Computed values

1. Cu1 In1 S1 Te1 (I2$_1$2$_1$2$_1$): PET-OMAD-S (machine-learned potential) lowest optical phonon at the zone centre (negative if imaginary) 51.80 cm⁻¹, mean linear thermal expansion coefficient at 300 K 7.512 10⁻⁶/K, mean Grüneisen parameter at 300 K 0.830, heat capacity at constant pressure at 300 K 95.12 J/(mol K), entropy at 298.15 K 157.60 J/(mol K)
2. TiMoP2 (Imm2): r2SCAN meta-GGA energy above hull 31 meV/atom, cohesive energy 5.25 eV/atom, states at Fermi level 0.12 per eV per atom, unenhanced Sommerfeld coefficient 1.08 mJ/(mol K²), density 5.80 g/cm³
3. FeGa2Al6 (P-62m): PBEsol+DMFT at 600 K with a fixed double counting magnetic ions' share of the states at the poorer edge of the gap by DMFT, taken as 0 if there is no gap or a wide band sets it 0.00 %, electronic heat capacity coefficient by DMFT 15.3 mJ/(mol K²)
4. PdNiGe (P4/nmm): PBEsol+DMFT electronic heat capacity coefficient γ 1.209 mJ/(mol K²)
5. Y5Ge4 (Cmce): r2SCAN meta-GGA isochoric heat capacity (50 K) 77.4 J/(mol K), isochoric heat capacity (100 K) 162.9 J/(mol K), isochoric heat capacity (200 K) 206.1 J/(mol K), isochoric heat capacity (298 K) 216.0 J/(mol K), isochoric heat capacity (600 K) 222.3 J/(mol K), isochoric heat capacity (1000 K) 224.1 J/(mol K)
6. Al2Si2O7 (C2/c): r2SCAN meta-GGA vibrational entropy (50 K) 3 J/(mol K), vibrational entropy (100 K) 21 J/(mol K), vibrational entropy (200 K) 75 J/(mol K), vibrational entropy (298 K) 132 J/(mol K), vibrational entropy (600 K) 273 J/(mol K), vibrational entropy (1000 K) 399 J/(mol K) [experimental value: Al2Si2O7 (metakaolinite): standard entropy 32.8 cal/(mol K) (298 K)]
7. Co2 Ga1 Y1 (Pmma): r2SCAN meta-GGA energy above hull 38 meV/atom, cohesive energy 4.45 eV/atom, states at Fermi level 0.62 per eV per atom, unenhanced Sommerfeld coefficient 5.80 mJ/(mol K²), density 6.96 g/cm³
8. amorphous Sb8Te82Se10: r2SCAN+rVV10 (remark: a learned potential made the glass) vibrational entropy at 300 K 6.18 k_B per atom, zero-point energy 16.5 meV/atom
9. Sn4 Sr1 (Imma): r2SCAN meta-GGA energy above hull 90 meV/atom, cohesive energy 3.24 eV/atom, states at Fermi level 0.44 per eV per atom, unenhanced Sommerfeld coefficient 5.20 mJ/(mol K²), density 6.44 g/cm³, formation energy with spin-orbit coupling -0.271 eV/atom [experimental value: Sn4 Sr1 (Cmcm): Sommerfeld coefficient 9.7 mJ/(mol K²) (roughly, from the low-temperature heat capacity, on a single crystal)]
10. Al1 B8 Nb2 V1 (P6/mmm): r2SCAN meta-GGA energy above hull 33 meV/atom, cohesive energy 6.46 eV/atom, states at Fermi level 0.29 per eV per atom, unenhanced Sommerfeld coefficient 8.0 mJ/(mol K²), density 5.57 g/cm³
11. KLi6TaO6 (R-3m): r2SCAN meta-GGA isochoric heat capacity (50 K) 27 J/(mol K), isochoric heat capacity (100 K) 76 J/(mol K), isochoric heat capacity (200 K) 185 J/(mol K), isochoric heat capacity (298 K) 251 J/(mol K), isochoric heat capacity (600 K) 319 J/(mol K), isochoric heat capacity (1000 K) 337 J/(mol K)
12. Rb$_2$Ni(H$_2$P$_2$O$_7$)$_2$·2H$_2$O (P$\bar{1}$): r2SCAN+U vibrational entropy (50 K) 62 J/(mol K), vibrational entropy (100 K) 164 J/(mol K), vibrational entropy (200 K) 347 J/(mol K), vibrational entropy (298 K) 496 J/(mol K), vibrational entropy (600 K) 852 J/(mol K), vibrational entropy (1000 K) 1175 J/(mol K)